Calculated properties

LaYO$_3$ in P$\bar{3}$m1, +2% uniaxial strain along [0001] | PBEsol | computed energy band gap: 3.91 eV
La$_2$IrPd$_3$Al$_4$ in P$\bar{4}$m2 | r²SCAN | K$_0$: 110 GPa
Zn$_2$SnO$_4$ in Cmmm, Zn vacancy defect | HSE06 (remark: further charges may be stable) | ε(2+/1+) − E$_v$: 0.21 eV | E$_c$ − ε(2+/1+): 2.27 eV | ε(1+/1−) − E$_v$: 0.62 eV | E$_c$ − ε(1+/1−): 1.87 eV | ε(1−/2−) − E$_v$: 0.88 eV | E$_c$ − ε(1−/2−): 1.61 eV
CuTaF6 in C2/m | r2SCAN+rVV10 | VB1–VB2 splitting: 0.43 eV
FeCoMn in Pnma, +2% uniaxial strain along [010] | r²SCAN | density of states N(E) averaged over approximately E$_F$ ± 0.4 eV: 1.217 states/eV per atom | strain energy per atom: 6.802 meV/atom | uniaxial tensile stress (negative in compression): 10.46 GPa
ordered Ge$_{0.5}$Sn$_{0.5}$S$_{0.5}$Se$_{0.5}$ in Cm | LDA | enthalpy of formation: -0.35 eV per atom
TaCrGaC in P63mc | r²SCAN | V$_{zz}$ at the Ta nucleus: 7.66 ×10²¹ V/m² | (V$_{xx}$ − V$_{yy}$)/V$_{zz}$ at the Ta site: 0.00 | magnitude of C$_Q$(Ta): 587 MHz | highest zero-field quadrupole resonance frequency of the Ta nuclei: 126 MHz | V$_{zz}$ at the Cr nucleus: 0.76 ×10²¹ V/m² | (V$_{xx}$ − V$_{yy}$)/V$_{zz}$ at the Cr site: 0.00
KIn$_3$As$_2$Se$_2$ in I$\bar{4}$m2 | evGW0 | computed energy band gap: 1.33 eV
WPt$_2$Ni in I4/mmm, on the lattice of TaPt2Ni | HSE06 | magnetization M: 0.08 Bohr magnetons per atom
ordered SiSe$_{1.5}$S$_{0.5}$ in C2 | HSE06 | computed energy band gap: 3.48 eV
CsUS$_3$ in P6$_3$/mmc | HSE06 | computed smallest valence-to-conduction band separation at the same k-point: 1.80 eV
EuCd$_2$P$_2$ in P$\bar{3}$m1 | vdW-DF3-opt2 | magnetization M: 1.40 Bohr magnetons per atom [measured: saturation moment per atom = 1.38 μB (trigonal CaAl2Si2-type, 1.8 K, magnetometry)]
Li$_2$LaGdF$_8$ in I$\bar{4}$ | r²SCAN | Gd 4f orbital occupancy per atom: 7.0 | centroid of the occupied Gd 4f PDOS (E$_{VBM}$ = 0): -0.48 eV | F 2p orbital occupancy per atom: 5.6 | centroid of the occupied F 2p PDOS (E$_{VBM}$ = 0): -1.33 eV
Ni$_5$Ir$_4$Ga$_4$ in I4/m | r²SCAN | Ni–Ga nearest-neighbor distance: 2.44 Å | Ni–Ni nearest-neighbor distance: 2.47 Å | Ir–Ga nearest-neighbor distance: 2.58 Å
melt-quenched amorphous TaTiAlO$_x$ (Ta:Ti:Al = 61:26:13) | r²SCAN (remark: a learned potential made the glass) | total dielectric constant (electronic + ionic): 17.949
Ba2Ag4Bi3Sb in P-4m2, neutral Ba vacancy, 30-atom cell | MS-PBEl | density of states N(E) averaged over approximately E$_F$ ± 0.4 eV: 0.404 states/eV per atom
W$_5$Mo in P$\bar{3}$m1, on the lattice of Ta5Mo | PBEsol+DMFT | largest screened d-shell local moment in the paramagnetic phase: 0.070 Bohr magnetons | largest instantaneous d-shell magnetic moment: 1.732 Bohr magnetons | quasiparticle mass enhancement: 1.020
Ca$_2$YSbO$_6$ in Pc | r²SCAN (remark: signs depend on the cell's orientation) | electronic contribution to the Pockels coefficient r$_{23}$: -0.34 pm/V | electronic contribution to the Pockels coefficient r$_{11}$: -0.35 pm/V | electronic contribution to the Pockels coefficient r$_{13}$: 0.25 pm/V | electronic contribution to the Pockels coefficient r$_{21}$: 0.19 pm/V | electronic contribution to the Pockels coefficient r$_{42}$: -0.35 pm/V | electronic contribution to the Pockels coefficient r$_{31}$: 0.15 pm/V
Hf$_4$TaMo$_3$Ge$_4$ in Pm | r²SCAN | average distance from Mo to its 6 nearest neighbors: 2.665 Å | average distance from Ta to its 6 nearest neighbors: 2.679 Å
ZnB12O14(OH)10 in P21/c, #14 | PBEsol | computed smallest valence-to-conduction band separation at the same k-point: 5.78 eV
NaY(IO$_3$)$_4$ in Cc | r2SCAN+rVV10 | average Na Bader charge: 0.90 e | average Y Bader charge: 2.35 e | average I Bader charge: 2.72 e | average O Bader charge: -1.18 e
Th(111) [Fm$\bar{3}$m] on WS$_2$(0001) [P6$_3$/mmc] | r2SCAN+rVV10 (remark: this method failed a lab check: work of separation) | work of separation: 1.12 J/m^2
LaPt$_6$B$_2$ in P6/mmm | r²SCAN | reflectivity at 450 nm: 56 % | reflectivity at 550 nm: 50 % | reflectivity at 633 nm: 45 % | reflectivity at 650 nm: 44 %
AgZnVO$_4$ in I$\bar{4}$, Li at the Zn position, in equilibrium with the phases into which the crystal would decompose | r2SCAN with HSE06 band edges (remark: further charges may be stable) | defect formation energy ΔH$_D$,q (q = 0, E$_F$ = E$_V$): 1.33 eV | defect formation energy ΔH$_D$,q (q = -1, E$_F$ = E$_V$): 2.37 eV
SrIn2O4 in C2/m, on the lattice of SrBi2O4 | LDA | directional harmonic mean hole mass ⟨1/m$_h$*⟩⁻¹: 1.987 m₀
BaTeS3 in Pnma, interstitial H | DD-RSH-CAM | ε(1+/1−) − E$_v$: 1.87 eV | E$_c$ − ε(1+/1−): 1.25 eV
La$_6$Au$_5$Zn in Immm | r²SCAN | N(E$_F$): 0.69 per eV per atom
ScTa$_2$Ru in Immm | r²SCAN | volume-normalized absorption cross section of a small nanosphere in water (400–700 nm): 9.3 μm²/μm³ | volume-normalized absorption cross section of a small nanosphere in water (700–1350 nm): 4.4 μm²/μm³
InPS$_4$ in C2/m | r2SCAN+rVV10 | enthalpy of formation: -0.48 eV per atom
Sb$_{0.125}$Y$_{1.875}$O$_3$ in Ia$\bar{3}$, random solid solution | HSE06 | computed energy band gap: 4.00 eV
CmMnPO in P4/nmm | r²SCAN | total moment μ$_{tot}$: 0.00 μB per formula unit
ScTiCr4 in I-4m2 | r²SCAN (remark: With all its spins parallel, the crystal lies 63 meV per spin above this order in r2SCAN, which is far less than in the model. So its spins don't follow the model, and none of these values can be relied on) | Curie–Weiss temperature: -2790 K